Simulation summary

compound; symmetry; system; functional; atomic volume [Å³ per atom]; observed
Yb4Mg4Fe3H22; P-43m; -; r2SCAN; 9; -
L12 YbIn3; -; -; HSEsol; 24; volume = 24.51 Å³/atom (diffraction)
AuScO; P-1; -; r2SCAN; 15; -
PbAl2TiO6; C2/c; -; r2SCAN; 13; -
ordered Hf0.2Ti0.8N; Immm; +1% uniaxial strain along [010]; GFN1-xTB (tight binding); 9; -
ZrNi2Pt; P4/mmm; -; r2SCAN; 14; -
PtNO2F6; Cmmm; +1.6% uniaxial strain along [010]; rev-vdW-DF2; 13; -
TaAu; P4/mmm; -; TPSS; 17; -
Ca5V3O12; Pnma; -; r2SCAN+U; 14; -
CdN3; P21/c; at 12 GPa; rev-vdW-DF2; 12; -
Sc2FeGa; P4/mmm; -; r2SCAN; 18; -
Hf3NiPd2GaAl2; Amm2; -; r2SCAN; 17; -
V5O6; Fddd; -; r2SCAN; 10; -
K2LiSb; Cmcm; -; r2SCAN; 35; -
H2InI5; P1; -; r2SCAN+D3(BJ)+SOC; 36; -
Cs4MgAs2; R-3m; -; WC; 45; -